DFT results

| Formula | Symmetry | Case | measured | Method | Remark | Coefficient of the T-linear term in the electronic heat capacity [mJ/(mol K²)] |
|---|---|---|---|---|---|---|
| Au2AgCoIn2 | P-4m2 | - | - | PBEsol+DMFT | not the ground state | 92.82 |
| Pb2MoO4 | I4/mmm | - | - | PBEsol+DMFT | - | 10.521 |
| CsCl-type RhZn(110) surface | - | slab thickness = 6.3 Å | - | PBEsol+DMFT | - | 4.272 |
| WCoNi2Ge2 | P4mm | on the lattice of WPdNi2Ge2 | - | PBEsol+DMFT | - | 32.544 |
| RuFe2ZnC | P4/mmm | - | - | PBEsol+DMFT | - | 78.90 |
| Ru4IrCo | P3m1 | under uniaxial strain of -2.4% in the [11-20] direction, other dimensions fixed | - | PBEsol+DMFT | - | 22.524 |
| NbZr2Te3SSe2 | Cm | - | - | PBEsol+DMFT | - | 10.053 |
| Sc4FeZn | P4/mmm | - | - | PBEsol+DMFT | - | 13.062 |
| HfZrRuCo | F-43m | - | - | PBEsol+DMFT | - | 17.156 |
| ZrTa2Fe3 | P4/mmm | - | - | PBEsol+DMFT | - | 36.588 |
| Fe3CoAl4 | P4/mmm | - | - | PBEsol+DMFT | - | 33.304 |
| FeB4 | Pnnm | -3% biaxial strain parallel to (001) | unstrained FeB4 (Pnnm): Sommerfeld coefficient 10.2 mJ/(mol K²) (from the specific heat) | PBEsol+DMFT | - | 3.960 |
| ZrCo2P2 | P-3m1 | - | - | PBEsol+DMFT | - | 13.970 |
| Cr2C | I4/mcm | - | - | PBEsol+DMFT | - | 7.656 |
| ZrCo2Al | Fm-3m | (110) surface, 4.2 Å film | - | PBEsol+DMFT | - | 7.628 |
| Mn3Ir | I4/mmm | +2.4% biaxial strain parallel to (001) | - | PBEsol+DMFT | - | 42.64 |